With r2SCAN+rVV10 with HSE06 band edges, we obtain for Pm-3m RbCaF3(110) on Cc Cu2GeSe3(010), fit 2 a valence band step from Cu₂GeSe₃ to RbCaF₃ of -5.09 eV and a conduction band step from Cu₂GeSe₃ to RbCaF₃ of 3.15 eV.

With r2SCAN + SOC, we obtain for free holes in Sr₃Hf₂O₇ [Ccce, No. 68] a thermopower S with 1e+18 carriers/cm³ at 300 K of 628 μV K⁻¹, a thermopower S with 1e+19 carriers/cm³ at 300 K of 431 μV K⁻¹, a thermopower S with 1e+20 carriers/cm³ at 300 K of 244 μV K⁻¹ and a thermopower S with 1e+21 carriers/cm³ at 300 K of 108 μV K⁻¹.

With HSE06+D3, we obtain for orthorhombic silicon disulfide (uniaxially strained by -0.5% along [100]) a longest S bond length in the first coordination shell of 2.125 Å and an average Poisson strain of 0.137 %.

With r2SCAN+rVV10, we obtain for La₄As₃Se [P2/c, No. 13] an EF-referenced center of mass of the occupied As 4p partial DOS of -2.39 eV, a Se 4p PDOS per atom integrated over occupied states of 4.5 and an EF-referenced center of mass of the occupied Se 4p partial DOS of -4.04 eV.

Calculations on the (100) facet of dimanganese boride (Mn₂B) [I4/mcm, No. 140] (7.5 Å thick layer) with DFT-PBEsol (remark: doubtful) yield a surface energy per unit area of 4.1 J/m^2.

With DFT-r2SCAN, we obtain for GdAG garnet a 11 component of the elastic stiffness tensor in Voigt notation of 331 GPa, a 12 component of the elastic stiffness tensor in Voigt notation of 112 GPa and a 44 component of the elastic stiffness tensor in Voigt notation of 108 GPa.

With DFT-PBEsol, we obtain for a chlorine substitutional on tellurium in kesterite-type Cu₂ZnGeTe₄ (substituted fraction x = 1/16) a substitution energy of -0.3 eV.

Calculations on Ta₄Pd₃Te₁₆ [C2/m, No. 12] with r2SCAN+rVV10 yield a 11 component of the elastic stiffness tensor in Voigt notation of 59.2 GPa, a 12 component of the elastic stiffness tensor in Voigt notation of 29.8 GPa, a 13 component of the elastic stiffness tensor in Voigt notation of 34.7 GPa, a 22 component of the elastic stiffness tensor in Voigt notation of 107 GPa, a 23 component of the elastic stiffness tensor in Voigt notation of 20.6 GPa and a 33 component of the elastic stiffness tensor in Voigt notation of 42.3 GPa.

Calculations on NaV(SO₄)₂ [R-3, No. 148] with DFT-HSE06 yield a magnitude of the largest V magnetic moment within atomic spheres of 1.58 μB.

In the lab, LaCrAsO (P4/nmm) shows an ordered moment of 1.57 μB (ZrCuSiAs-type tetragonal, for Cr, 300 K, powder neutron diffraction). With DFT-r2SCAN, we obtain for LaCrAsO [P4/nmm, No. 129] a largest on-site spin moment (sphere-integrated) of 3.09 μB.

Calculations on YCo₃P₂ [Pmmn, No. 59] with DFT-r2SCAN yield a heat of formation of -0.9 eV/atom.

With RPA@PBEsol, we obtain for ZrTaFe2 [P4/mmm] (remark: doubtful: it includes the strain energy of another functional's geometry) a heat of formation of -0.1 eV/atom.

Calculations on Fe₄Ti₂O₉ [Cc, No. 9] with DFT-HSE06 yield a magnitude of the largest Fe magnetic moment within atomic spheres of 3.96 μB and a magnitude of the largest O magnetic moment within atomic spheres of 0.14 μB.

With r2SCAN+U, we obtain for LaMnSbO₆ [P312, No. 149] a convex hull distance ΔE_hull of 0.0 meV/atom, a mass density of 5.74 g cm⁻³ and a ΔEf with SOC of -2.438 eV/atom.

With DFT-r2SCAN, we obtain for Ca₂Ge₇O₁₆ [P-4b2, No. 117] (for T = 300 K) a median vg (heat carriers, highest-κ direction) of 1.9 km/s and a τ_median of heat carriers along the axis of largest κ of 4.3 ps.

Calculations on NbW4Ir5 [P4/mmm] with DFT-r2SCAN yield a C_abs/V of a small sphere in water (400–700 nm) of 8.7 μm²/μm³ and a C_abs/V of a small sphere in water (700–1350 nm) of 5.0 μm²/μm³.